Calculated properties

calcium rhodium antimonide (CaRh6Sb4) (No. 187) was studied in r2SCAN, where its intraband plasma frequency equals 3.06 eV, its √⟨v_F²⟩ equals 3.77 ×10⁵ m/s, its ρ·λ equals 21.2 ×10⁻¹⁶ Ω m², its smallest intraband plasma frequency equals 2.99 eV, its Drude plasma energy (maximum over directions) equals 3.19 eV and its electrical resistivity times electron mean free path (ρ·λ) for transport along the best axis equals 18.9 ×10⁻¹⁶ Ω m².
molybdenum iridium silicide (MoIr2Si3) (No. 26) was studied in r2SCAN, where its intraband plasma frequency equals 3.28 eV, its √⟨v_F²⟩ equals 2.80 ×10⁵ m/s, its ρ·λ equals 14.9 ×10⁻¹⁶ Ω m², its smallest intraband plasma frequency equals 1.87 eV, its Drude plasma energy (maximum over directions) equals 4.70 eV and its electrical resistivity times electron mean free path (ρ·λ) for transport along the best axis equals 8.51 ×10⁻¹⁶ Ω m².
intermetallic MnFeZn2 (No. 65) was studied in r2SCAN, where its intraband plasma frequency equals 5.76 eV, its √⟨v_F²⟩ equals 5.54 ×10⁵ m/s, its ρ·λ equals 10.8 ×10⁻¹⁶ Ω m², its smallest intraband plasma frequency equals 5.27 eV, its Drude plasma energy (maximum over directions) equals 6.47 eV and its electrical resistivity times electron mean free path (ρ·λ) for transport along the best axis equals 10.1 ×10⁻¹⁶ Ω m².
Within r2SCAN, intermetallic DyPdSn (No. 62) is found to have an intraband plasma frequency of 3.79 eV, a √⟨v_F²⟩ of 5.30 ×10⁵ m/s, a ρ·λ of 19.0 ×10⁻¹⁶ Ω m², a smallest intraband plasma frequency of 3.48 eV, a Drude plasma energy (maximum over directions) of 4.29 eV and an electrical resistivity times electron mean free path (ρ·λ) for transport along the best axis of 14.6 ×10⁻¹⁶ Ω m².
PdAu3Zn6 (P21/m) was studied in r2SCAN, where its intraband plasma frequency equals 6.89 eV, its √⟨v_F²⟩ equals 10.4 ×10⁵ m/s, its ρ·λ equals 11.4 ×10⁻¹⁶ Ω m², its smallest intraband plasma frequency equals 5.56 eV, its Drude plasma energy (maximum over directions) equals 8.19 eV and its electrical resistivity times electron mean free path (ρ·λ) for transport along the best axis equals 8.39 ×10⁻¹⁶ Ω m².
Within r2SCAN, magnesium zirconium tin carbide (MgZr4SnC2) (No. 187) is found to have an intraband plasma frequency of 3.58 eV, a √⟨v_F²⟩ of 4.67 ×10⁵ m/s, a ρ·λ of 20.5 ×10⁻¹⁶ Ω m², a smallest intraband plasma frequency of 1.62 eV, a Drude plasma energy (maximum over directions) of 4.23 eV and an electrical resistivity times electron mean free path (ρ·λ) for transport along the best axis of 15.0 ×10⁻¹⁶ Ω m².
Within r2SCAN, Hf3ZrAs2P2 (P3m1) is found to have an intraband plasma frequency of 3.06 eV, a √⟨v_F²⟩ of 5.32 ×10⁵ m/s, a ρ·λ of 30.5 ×10⁻¹⁶ Ω m², a smallest intraband plasma frequency of 2.36 eV, a Drude plasma energy (maximum over directions) of 3.35 eV and an electrical resistivity times electron mean free path (ρ·λ) for transport along the best axis of 26.1 ×10⁻¹⁶ Ω m².
Within r2SCAN, Ca2Au7Sn (P-4m2) is found to have an intraband plasma frequency of 4.37 eV, a √⟨v_F²⟩ of 6.77 ×10⁵ m/s, a ρ·λ of 19.5 ×10⁻¹⁶ Ω m², a smallest intraband plasma frequency of 4.18 eV, a Drude plasma energy (maximum over directions) of 4.46 eV and an electrical resistivity times electron mean free path (ρ·λ) for transport along the best axis of 19.4 ×10⁻¹⁶ Ω m².
Ca2N (P-3m1) was studied in r2SCAN+rVV10, where its intraband plasma frequency equals 2.87 eV, its √⟨v_F²⟩ equals 5.42 ×10⁵ m/s, its ρ·λ equals 32.3 ×10⁻¹⁶ Ω m², its smallest intraband plasma frequency equals 0.94 eV, its Drude plasma energy (maximum over directions) equals 3.45 eV and its electrical resistivity times electron mean free path (ρ·λ) for transport along the best axis equals 22.3 ×10⁻¹⁶ Ω m². In the lab, Ca2N (R-3m) shows a plasma energy of 2.78 eV (Drude-Lorentz fit to reflectivity).
intermetallic MnPd3Cu3 (No. 176) was studied in r2SCAN, where its intraband plasma frequency equals 4.06 eV, its √⟨v_F²⟩ equals 5.44 ×10⁵ m/s, its ρ·λ equals 17.7 ×10⁻¹⁶ Ω m², its smallest intraband plasma frequency equals 4.03 eV, its Drude plasma energy (maximum over directions) equals 4.12 eV and its electrical resistivity times electron mean free path (ρ·λ) for transport along the best axis equals 17.4 ×10⁻¹⁶ Ω m².
Within r2SCAN, LaRhSn (P-62m) is found to have an intraband plasma frequency of 2.71 eV, a √⟨v_F²⟩ of 2.66 ×10⁵ m/s, a ρ·λ of 20.7 ×10⁻¹⁶ Ω m², a smallest intraband plasma frequency of 2.59 eV, a Drude plasma energy (maximum over directions) of 2.92 eV and an electrical resistivity times electron mean free path (ρ·λ) for transport along the best axis of 17.5 ×10⁻¹⁶ Ω m².
scandium palladium arsenide (Sc2Pd8As) (No. 123) was studied in r2SCAN, where its intraband plasma frequency equals 3.22 eV, its √⟨v_F²⟩ equals 5.39 ×10⁵ m/s, its ρ·λ equals 29.3 ×10⁻¹⁶ Ω m², its smallest intraband plasma frequency equals 2.23 eV, its Drude plasma energy (maximum over directions) equals 3.62 eV and its electrical resistivity times electron mean free path (ρ·λ) for transport along the best axis equals 24.8 ×10⁻¹⁶ Ω m².
intermetallic Ag3AuIn2 (No. 65) was studied in r2SCAN, where its intraband plasma frequency equals 8.21 eV, its √⟨v_F²⟩ equals 12.9 ×10⁵ m/s, its ρ·λ equals 9.73 ×10⁻¹⁶ Ω m², its smallest intraband plasma frequency equals 7.85 eV, its Drude plasma energy (maximum over directions) equals 8.60 eV and its electrical resistivity times electron mean free path (ρ·λ) for transport along the best axis equals 9.08 ×10⁻¹⁶ Ω m².
intermetallic Ag6SnBi (No. 187) was studied in r2SCAN, where its intraband plasma frequency equals 5.40 eV, its √⟨v_F²⟩ equals 8.33 ×10⁵ m/s, its ρ·λ equals 15.2 ×10⁻¹⁶ Ω m², its smallest intraband plasma frequency equals 5.36 eV, its Drude plasma energy (maximum over directions) equals 5.48 eV and its electrical resistivity times electron mean free path (ρ·λ) for transport along the best axis equals 14.4 ×10⁻¹⁶ Ω m².
AgNbS2 (P63/mmc) was studied in r2SCAN, where its intraband plasma frequency equals 0.87 eV, its √⟨v_F²⟩ equals 2.50 ×10⁵ m/s, its ρ·λ equals 175 ×10⁻¹⁶ Ω m², its smallest intraband plasma frequency equals 0.82 eV, its Drude plasma energy (maximum over directions) equals 0.90 eV and its electrical resistivity times electron mean free path (ρ·λ) for transport along the best axis equals 151 ×10⁻¹⁶ Ω m².
Within r2SCAN, intermetallic Pt2Sn5 (No. 166) is found to have an intraband plasma frequency of 4.98 eV, a √⟨v_F²⟩ of 7.94 ×10⁵ m/s, a ρ·λ of 16.4 ×10⁻¹⁶ Ω m², a smallest intraband plasma frequency of 4.80 eV, a Drude plasma energy (maximum over directions) of 5.32 eV and an electrical resistivity times electron mean free path (ρ·λ) for transport along the best axis of 14.9 ×10⁻¹⁶ Ω m².
Within r2SCAN, Cu3Zn2 (C2/m) is found to have an intraband plasma frequency of 9.13 eV, a √⟨v_F²⟩ of 12.6 ×10⁵ m/s, a ρ·λ of 7.61 ×10⁻¹⁶ Ω m², a smallest intraband plasma frequency of 8.46 eV, a Drude plasma energy (maximum over directions) of 9.81 eV and an electrical resistivity times electron mean free path (ρ·λ) for transport along the best axis of 6.81 ×10⁻¹⁶ Ω m².
V2CrIr2CuAl2 (No. 115) was studied in r2SCAN, where its intraband plasma frequency equals 2.49 eV, its √⟨v_F²⟩ equals 2.85 ×10⁵ m/s, its ρ·λ equals 25.7 ×10⁻¹⁶ Ω m², its smallest intraband plasma frequency equals 0.82 eV, its Drude plasma energy (maximum over directions) equals 2.99 eV and its electrical resistivity times electron mean free path (ρ·λ) for transport along the best axis equals 18.0 ×10⁻¹⁶ Ω m².
NiPtZn2 (Fm-3m) was studied in r2SCAN, where its intraband plasma frequency equals 6.61 eV, its √⟨v_F²⟩ equals 7.67 ×10⁵ m/s, its ρ·λ equals 9.96 ×10⁻¹⁶ Ω m² and its transport spin polarisation equals 34 %.
Within r2SCAN, intermetallic Sc3TaMn8 (No. 1) is found to have an intraband plasma frequency of 1.88 eV, a √⟨v_F²⟩ of 1.68 ×10⁵ m/s, a ρ·λ of 26.1 ×10⁻¹⁶ Ω m², a smallest intraband plasma frequency of 1.42 eV, a Drude plasma energy (maximum over directions) of 2.25 eV and an electrical resistivity times electron mean free path (ρ·λ) for transport along the best axis of 19.4 ×10⁻¹⁶ Ω m².
intermetallic La2Pt3AgGa4 (No. 115) was studied in r2SCAN, where its intraband plasma frequency equals 4.24 eV, its √⟨v_F²⟩ equals 4.82 ×10⁵ m/s, its ρ·λ equals 13.9 ×10⁻¹⁶ Ω m², its smallest intraband plasma frequency equals 2.60 eV, its Drude plasma energy (maximum over directions) equals 4.86 eV and its electrical resistivity times electron mean free path (ρ·λ) for transport along the best axis equals 10.6 ×10⁻¹⁶ Ω m².
Within r2SCAN, intermetallic Fe7Co (No. 12) is found to have an intraband plasma frequency of 5.91 eV, a √⟨v_F²⟩ of 4.85 ×10⁵ m/s, a ρ·λ of 9.33 ×10⁻¹⁶ Ω m², a smallest intraband plasma frequency of 5.73 eV, a Drude plasma energy (maximum over directions) of 6.11 eV and an electrical resistivity times electron mean free path (ρ·λ) for transport along the best axis of 8.62 ×10⁻¹⁶ Ω m².
Within r2SCAN+rVV10, BaAg2SbTe4 (No. 23) is found to have an intraband plasma frequency of 1.98 eV, a √⟨v_F²⟩ of 3.10 ×10⁵ m/s, a ρ·λ of 42.4 ×10⁻¹⁶ Ω m², a smallest intraband plasma frequency of 1.62 eV, a Drude plasma energy (maximum over directions) of 2.17 eV and an electrical resistivity times electron mean free path (ρ·λ) for transport along the best axis of 38.4 ×10⁻¹⁶ Ω m².
intermetallic Hf3Rh4Zn (No. 123) was studied in r2SCAN, where its intraband plasma frequency equals 4.70 eV, its √⟨v_F²⟩ equals 4.77 ×10⁵ m/s, its ρ·λ equals 11.2 ×10⁻¹⁶ Ω m², its smallest intraband plasma frequency equals 3.11 eV, its Drude plasma energy (maximum over directions) equals 5.32 eV and its electrical resistivity times electron mean free path (ρ·λ) for transport along the best axis equals 9.05 ×10⁻¹⁶ Ω m².
iron selenide (Fe2Se) (No. 63) was studied in r2SCAN+rVV10, where its intraband plasma frequency equals 3.18 eV, its √⟨v_F²⟩ equals 3.72 ×10⁵ m/s, its ρ·λ equals 19.8 ×10⁻¹⁶ Ω m², its smallest intraband plasma frequency equals 0.43 eV, its Drude plasma energy (maximum over directions) equals 3.94 eV and its electrical resistivity times electron mean free path (ρ·λ) for transport along the best axis equals 12.4 ×10⁻¹⁶ Ω m².
intermetallic CuAu2 (No. 12) was studied in r2SCAN, where its intraband plasma frequency equals 7.81 eV, its √⟨v_F²⟩ equals 11.5 ×10⁵ m/s, its ρ·λ equals 9.55 ×10⁻¹⁶ Ω m², its smallest intraband plasma frequency equals 7.64 eV, its Drude plasma energy (maximum over directions) equals 8.11 eV and its electrical resistivity times electron mean free path (ρ·λ) for transport along the best axis equals 9.09 ×10⁻¹⁶ Ω m².
Within r2SCAN, Y3Pd2Au (P21/m) is found to have an intraband plasma frequency of 2.94 eV, a √⟨v_F²⟩ of 3.40 ×10⁵ m/s, a ρ·λ of 21.0 ×10⁻¹⁶ Ω m², a smallest intraband plasma frequency of 2.41 eV, a Drude plasma energy (maximum over directions) of 3.40 eV and an electrical resistivity times electron mean free path (ρ·λ) for transport along the best axis of 16.6 ×10⁻¹⁶ Ω m².
isoferroplatinum (FePt3) was studied in r2SCAN, where its intraband plasma frequency equals 4.21 eV, its √⟨v_F²⟩ equals 3.70 ×10⁵ m/s and its ρ·λ equals 11.0 ×10⁻¹⁶ Ω m².
intermetallic HfPd6Au2 (No. 136) was studied in r2SCAN, where its intraband plasma frequency equals 4.64 eV, its √⟨v_F²⟩ equals 6.08 ×10⁵ m/s, its ρ·λ equals 14.9 ×10⁻¹⁶ Ω m², its smallest intraband plasma frequency equals 3.68 eV, its Drude plasma energy (maximum over directions) equals 5.06 eV and its electrical resistivity times electron mean free path (ρ·λ) for transport along the best axis equals 13.1 ×10⁻¹⁶ Ω m².
Within r2SCAN, intermetallic Ta3Al (No. 63) is found to have an intraband plasma frequency of 2.89 eV, a √⟨v_F²⟩ of 3.81 ×10⁵ m/s, a ρ·λ of 23.4 ×10⁻¹⁶ Ω m², a smallest intraband plasma frequency of 2.61 eV, a Drude plasma energy (maximum over directions) of 3.22 eV and an electrical resistivity times electron mean free path (ρ·λ) for transport along the best axis of 19.6 ×10⁻¹⁶ Ω m².
strontium manganese iridium oxide (Sr2MnIrO6) (No. 87) was studied in r2SCAN+U, where its intraband plasma frequency equals 1.31 eV, its √⟨v_F²⟩ equals 1.31 ×10⁵ m/s, its ρ·λ equals 42.9 ×10⁻¹⁶ Ω m², its smallest intraband plasma frequency equals 0.56 eV, its Drude plasma energy (maximum over directions) equals 1.55 eV and its electrical resistivity times electron mean free path (ρ·λ) for transport along the best axis equals 31.7 ×10⁻¹⁶ Ω m².
Within r2SCAN, intermetallic Rh5Pd (No. 123) is found to have an intraband plasma frequency of 7.65 eV, a √⟨v_F²⟩ of 4.60 ×10⁵ m/s, a ρ·λ of 4.24 ×10⁻¹⁶ Ω m², a smallest intraband plasma frequency of 7.02 eV, a Drude plasma energy (maximum over directions) of 7.95 eV and an electrical resistivity times electron mean free path (ρ·λ) for transport along the best axis of 3.88 ×10⁻¹⁶ Ω m².